formula	symmetry	case	theory	remark	result	measured
Tl$_{2}$NiIrO$_{6}$	C2/m, no. 12	-	r2SCAN+U	-	ΔE$_{hull}$ 83 meV atom⁻¹; DOS at E$_{F}$ 0.10 per eV per atom; band-structure Sommerfeld coefficient γ$_{band}$ 2.4 mJ/(mol K²); theoretical density 10.61 g/cm³; formation energy E$_{f}$ calculated with spin–orbit coupling (SOC) -0.932 eV atom⁻¹	-
HgMoIr$_{2}$	P4/mmm, no. 123	-	PBEsol+DMFT	-	Sommerfeld parameter γ 5.580 mJ/(mol K²)	-
bradleyite (Na$_{3}$Mg(CO$_{3}$)(PO$_{4}$))	-	-	r2SCAN	-	heat capacity C$_{v}$ at 50 K 36 J/(mol K); heat capacity C$_{v}$ at 100 K 105 J/(mol K); heat capacity C$_{v}$ at 200 K 182 J/(mol K); heat capacity C$_{v}$ at 298 K 224 J/(mol K); heat capacity C$_{v}$ at 600 K 282 J/(mol K); heat capacity C$_{v}$ at 1000 K 306 J/(mol K)	-
hexagonal FeGe	P6/mmm	-	r2SCAN	-	ΔE$_{hull}$ 58 meV atom⁻¹; atomisation energy per atom 4.26 eV atom⁻¹; DOS at E$_{F}$ 0.64 per eV per atom; band-structure Sommerfeld coefficient γ$_{band}$ 3.02 mJ/(mol K²); theoretical density 7.27 g/cm³	FeGe (P213): Sommerfeld coefficient 10.6 mJ/(mol K²) (at low temperatures, from the heat capacity, on single crystals)
ZnIn6Ga3	P21/c	-	r2SCAN	-	atomisation energy per atom 2.40 eV atom⁻¹; DOS at E$_{F}$ 0.36 per eV per atom; band-structure Sommerfeld coefficient γ$_{band}$ 8.4 mJ/(mol K²); theoretical density 6.89 g/cm³	-
HfCu$_{4}$In	F$\bar{4}$3m, no. 216	-	r2SCAN	-	ΔE$_{hull}$ 18 meV atom⁻¹; atomisation energy per atom 4.19 eV atom⁻¹; DOS at E$_{F}$ 0.50 per eV per atom; band-structure Sommerfeld coefficient γ$_{band}$ 7.14 mJ/(mol K²); theoretical density 10.54 g/cm³; formation energy E$_{f}$ calculated with spin–orbit coupling (SOC) -0.135 eV atom⁻¹	-
melt-quenched amorphous As$_{48}$Sb$_{14}$Se$_{38}$	-	-	r2SCAN+rVV10	a learned potential made the glass	S$_{vib}$ at T = 300 K 5.02 k_B per atom; energy of zero-point motion 25.6 meV atom⁻¹	-
Ti$_{6}$AlAs$_{2}$	P$\bar{6}$2m, no. 189	-	r2SCAN	-	ΔE$_{hull}$ 38 meV atom⁻¹; atomisation energy per atom 4.86 eV atom⁻¹; DOS at E$_{F}$ 0.36 per eV per atom; band-structure Sommerfeld coefficient γ$_{band}$ 7.74 mJ/(mol K²); theoretical density 5.24 g/cm³	-
TiPdIn	P$\bar{6}$2m, no. 189	-	PBEsol+DMFT	-	Sommerfeld parameter γ 8.556 mJ/(mol K²)	-
V$_{2}$Pt$_{3}$S$_{3}$Se$_{7}$	P3m1, no. 156	-	PBEsol+DMFT	-	Sommerfeld parameter γ 107.47 mJ/(mol K²)	-
ZrMoS$_{4}$	Pmmn, no. 59	+1.2% uniaxial strain along [100]	PBEsol+DMFT	-	Sommerfeld parameter γ 16.332 mJ/(mol K²)	-
LaTc2C2	Fddd	-	r2SCAN	-	ΔE$_{hull}$ 21 meV atom⁻¹; atomisation energy per atom 6.56 eV atom⁻¹; DOS at E$_{F}$ 0.41 per eV per atom; band-structure Sommerfeld coefficient γ$_{band}$ 4.85 mJ/(mol K²); theoretical density 8.25 g/cm³	-
TaNbMn	Imma, no. 74	-	PBEsol+DMFT	-	Sommerfeld parameter γ 14.379 mJ/(mol K²)	-
Hf$_{3}$B$_{4}$	Immm, no. 71	-	r2SCAN	-	ΔE$_{hull}$ 9 meV atom⁻¹; atomisation energy per atom 7.17 eV atom⁻¹; DOS at E$_{F}$ 0.24 per eV per atom; band-structure Sommerfeld coefficient γ$_{band}$ 3.99 mJ/(mol K²); theoretical density 11.84 g/cm³; formation energy E$_{f}$ calculated with spin–orbit coupling (SOC) -0.910 eV atom⁻¹	-
GdMo$_{4}$C$_{4}$	I4/m, no. 87	-	r2SCAN	-	ΔE$_{hull}$ 0.0 meV atom⁻¹; atomisation energy per atom 6.59 eV atom⁻¹; DOS at E$_{F}$ 0.51 per eV per atom; band-structure Sommerfeld coefficient γ$_{band}$ 10.89 mJ/(mol K²); theoretical density 8.53 g/cm³	-
CV$_{2}$	P$\bar{3}$m1, no. 164	-	PBEsol+DMFT	-	Sommerfeld parameter γ 3.126 mJ/(mol K²)	VC0.5 (alloy, orthorhombic, Pbcn): Sommerfeld coefficient 2.27 mJ/(mol K²)